Computed values

With GGA-PBE, we obtain for rock salt CsF an orientation-averaged linear thermal expansion coefficient αL(300 K) of 43.44 ppm/K, a Grüneisen parameter at 300 K of 1.920, a CP(T = 300 K) of 52.52 J/(mol K) and a S(298.15 K) of 97.12 J/(mol K). When CsF (Fm-3m) is measured, the linear thermal expansion coefficient is 31.7 10⁻⁶/K (B1, 303 to 348 K), the Grüneisen parameter is 1.49 (NaCl structure, 298 K, thermal expansion data), the heat capacity is 51.1 J/(mol K) (298 K) and the standard entropy is 92.8 J/(mol K) (298.15 K, evaluated compilation).
With GGA-PBEsol, we obtain for B2 YMg an orientation-averaged linear thermal expansion coefficient αL(300 K) of 14.05 ppm/K, a Grüneisen parameter at 300 K of 1.193, a CP(T = 300 K) of 49.78 J/(mol K) and a S(298.15 K) of 73.66 J/(mol K).
With GGA-PBEsol, we obtain for cubic Li2AgGe in F-43m a lowest zone-center optical phonon frequency (negative if imaginary) of 142.6 cm^-1, an orientation-averaged linear thermal expansion coefficient αL(300 K) of 22.73 ppm/K, a Grüneisen parameter at 300 K of 1.626, a CP(T = 300 K) of 93.16 J/(mol K) and a S(298.15 K) of 120.40 J/(mol K).
Calculations on CuAu-ordered AlGaAs2 with GGA-PBEsol yield an orientation-averaged linear thermal expansion coefficient αL(300 K) of 4.896 ppm/K, a Grüneisen parameter at 300 K of 0.632, a CP(T = 300 K) of 90.88 J/(mol K) and a S(298.15 K) of 121.56 J/(mol K).
Calculations on orthorhombic Ba2Pb in Pnma (element: Ba) with r2SCAN, harmonic yield an upper-to-lower edge frequency ratio of the lowest phonon band gap (r2SCAN, 1 if no gap) of 1, an E_ZPE (r2SCAN) of 11.6 meV atom⁻¹, a r²SCAN-calculated S_vib at 298 K of 171.0 J/(mol K), an average vibrational frequency of Ba (r2SCAN) of 65 cm^-1, a r²SCAN average force constant of barium of 39 N/m and a square root of the one-axis MSD of barium atoms at 0 K calculated with the r²SCAN functional of 0.0477 Å.
With harmonic phonons (r2SCAN+U, with PBE+U's Born charges), we obtain for rosiaite-type MnSb2O6 a S_vib (298 K, r2SCAN+U) of 160.2 J/(mol K), a lowest phonon frequency at cell-doubling wave vectors (r2SCAN+U, negative if imaginary) of 69 cm^-1, a r2SCAN+U top-to-bottom frequency ratio of the first phonon gap (1 if gapless) of 1.16, a highest zone-centre mode frequency from r²SCAN+U, neglecting LO–TO splitting of 657 cm^-1, an imaginary soft-mode frequency from r2SCAN with a Hubbard U correction (most negative value, 0 if none) of 0 cm^-1 and a softest zone-centre optic mode frequency (r²SCAN+U, negative when imaginary) of 127 cm^-1.
Calculations on orthorhombic BaBiO2Cl in Cmcm with PET-OMAD, quasi-harmonic to first order, at constant pressure (on a structure that the potential relaxed and DFT didn't) yield a constant-pressure heat capacity at 300 K from a machine-learning potential of 117.0 J/(mol K).
With PET-OMAD, anharmonic (SCPH), at 300 K, on a structure that the potential relaxed and DFT didn't, we obtain for tetragonal ZrGaAl2 in I4/mmm (temperature: 300) a SCPH atomic volume at 300 K using a machine learning interatomic potential of 17.19 A^3/atom and a S_vib (300 K, SCPH, MLIP) of 113.2 J/(mol K).
Calculations on GaZr2GeTe2 in P-4m2 with PBEsol, harmonic, at constant volume yield a constant-volume heat capacity at 298 K (PBEsol, harmonic approximation) of 142.8 J/(mol K).
Calculations on tetragonal AlGaN2 in I-42d with GGA-PBEsol yield a lowest zone-center optical phonon frequency (negative if imaginary) of 213.3 cm^-1, an orientation-averaged linear thermal expansion coefficient αL(300 K) of 3.322 ppm/K, a Grüneisen parameter at 300 K of 0.773, a CP(T = 300 K) of 66.24 J/(mol K) and a S(298.15 K) of 53.92 J/(mol K).
With PBEsol, quasi-harmonic to first order, at constant pressure, with the electrons' part, if any, we obtain for cubic Li3RhHg4 in Im-3m a molar heat capacity Cp at 300 K using the PBEsol functional of 194.4 J/(mol K).
Calculations on half-Heusler LuNiSb in F-43m with PET-OMAD-S (machine-learned potential) yield a lowest zone-center optical phonon frequency (negative if imaginary) of 155.9 cm^-1, an orientation-averaged linear thermal expansion coefficient αL(300 K) of 11.23 ppm/K, a Grüneisen parameter at 300 K of 1.739, a CP(T = 300 K) of 73.17 J/(mol K) and a S(298.15 K) of 112.32 J/(mol K).
Calculations on tetragonal LaAgSb2 in P4/nmm with PET-OMAD-S (machine-learned potential) yield a lowest zone-center optical phonon frequency (negative if imaginary) of 47.84 cm^-1, an orientation-averaged linear thermal expansion coefficient αL(300 K) of 14.83 ppm/K, a Grüneisen parameter at 300 K of 1.835, a CP(T = 300 K) of 100.28 J/(mol K) and a S(298.15 K) of 186.28 J/(mol K). As measured, LaAgSb2 (P4/nmm) has a linear thermal expansion coefficient of 15 10⁻⁶/K (single crystal, 300 K, capacitive dilatometry of Bud'ko et al.).
Calculations on tetragonal Pd8Pt11Zn5 in P4/mmm with a learned potential, harmonic, at constant volume, on a structure that the potential relaxed and DFT didn't yield a harmonic phonon heat capacity at 298 K calculated with a machine-learned potential of 574 J/(mol K).
With r2SCAN+rVV10, harmonic, we obtain for tetragonal K2NaSb in P42/mmc an upper-to-lower edge frequency ratio of the lowest phonon band gap (r2SCAN, 1 if no gap) of 1, an E_ZPE (r2SCAN) of 18.1 meV atom⁻¹ and a r²SCAN-calculated S_vib at 298 K of 188.0 J/(mol K).
With a learned potential, harmonic, at constant volume, on a structure that the potential relaxed and DFT didn't, we obtain for triclinic CuSb5S8 in P-1 a harmonic phonon heat capacity at 298 K calculated with a machine-learned potential of 325 J/(mol K).
Calculations on fluoroperovskite CsCaF3 with a learned potential, harmonic, on a structure that the potential relaxed and DFT didn't yield an upper-to-lower edge frequency ratio of the lowest phonon band gap (machine-learning potential, 1 if no gap) of 1.03, a MLIP zero-point energy E_ZPE of 36.7 meV atom⁻¹ and a harmonic lattice entropy at 298 K from ML force field phonons of 162.0 J/(mol K).
Calculations on tetragonal BaClI in P4/nmm with GGA-PBEsol yield a lowest zone-center optical phonon frequency (negative if imaginary) of 51.27 cm^-1, an orientation-averaged linear thermal expansion coefficient αL(300 K) of 26.54 ppm/K, an in-plane (⊥ c) coefficient of linear thermal expansion at 300 K of 33.29 ppm/K, an αc at 300 K of 13.03 ppm/K, a Grüneisen parameter at 300 K of 1.944 and a CP(T = 300 K) of 76.47 J/(mol K).
With GGA-PBE, we obtain for rock-salt KBr in Fm-3m (at 6 GPa) a CP(T = 300 K) of 48.96 J/(mol K) and a S(298.15 K) of 82.66 J/(mol K). Experimentally, KBr (Fm-3m) at ambient pressure has a heat capacity of 12.25 cal/(mol K). Experimentally, KBr (cubic, Fm-3m) at ambient pressure has a standard entropy of 95.9 J/(mol K) (298 K).
With GGA-PBE, we obtain for rock salt MgS an orientation-averaged linear thermal expansion coefficient αL(300 K) of 16.28 ppm/K, a Grüneisen parameter at 300 K of 1.722, a CP(T = 300 K) of 46.46 J/(mol K) and a S(298.15 K) of 52.10 J/(mol K). Experimentally, it has a linear thermal expansion coefficient of 14.6 10⁻⁶/K (cubic), a heat capacity of 45.58 J/(mol K) (298 K) and a standard entropy of 50.33 J/(mol K) (298.15 K).
Calculations on AlB2-type ScB2 in P6/mmm (at 20 GPa) with GGA-PBEsol yield a lowest zone-center optical phonon frequency (negative if imaginary) of 480.1 cm^-1, an orientation-averaged linear thermal expansion coefficient αL(300 K) of 3.746 ppm/K, an in-plane (⊥ c) coefficient of linear thermal expansion at 300 K of 2.645 ppm/K, an αc at 300 K of 5.949 ppm/K, a Grüneisen parameter at 300 K of 1.119 and a CP(T = 300 K) of 44.97 J/(mol K). As measured, ScB2 (P6/mmm) at ambient pressure has a linear thermal expansion coefficient of 7.1 10⁻⁶/K (293 to 873 K, average over directions) and a linear thermal expansion coefficient of 4.9 10⁻⁶/K (along c, 303 to 1373 K).
Calculations on hexagonal Li2Ti3CuBi3 in P63/mcm with PBEsol, quasi-harmonic to first order, at constant pressure, with the electrons' part, if any yield a molar heat capacity Cp at 300 K using the PBEsol functional of 219.6 J/(mol K).
Calculations on L10 TiAl with GGA-PBEsol yield an orientation-averaged linear thermal expansion coefficient αL(300 K) of 9.197 ppm/K, a Grüneisen parameter at 300 K of 1.386, a CP(T = 300 K) of 46.14 J/(mol K) and a S(298.15 K) of 49.02 J/(mol K). Experiment gives TiAl (δ) a standard entropy of 52.3 J/(mol K) (298 K). Experiment gives TiAl (L1_0, P4/mmm) a linear thermal expansion coefficient of 11 10⁻⁶/K.
With GGA-PBEsol, we obtain for β-HGaO2 in Pmn21 a lowest zone-center optical phonon frequency (negative if imaginary) of 150.7 cm^-1, an orientation-averaged linear thermal expansion coefficient αL(300 K) of 8.328 ppm/K, a Grüneisen parameter at 300 K of 1.306, a CP(T = 300 K) of 58.64 J/(mol K) and a S(298.15 K) of 49.56 J/(mol K). As measured, HGaO2 (Pnma) has a standard entropy of 51.6 J/(mol K) (298.15 K, low-temperature heat capacity calorimetry).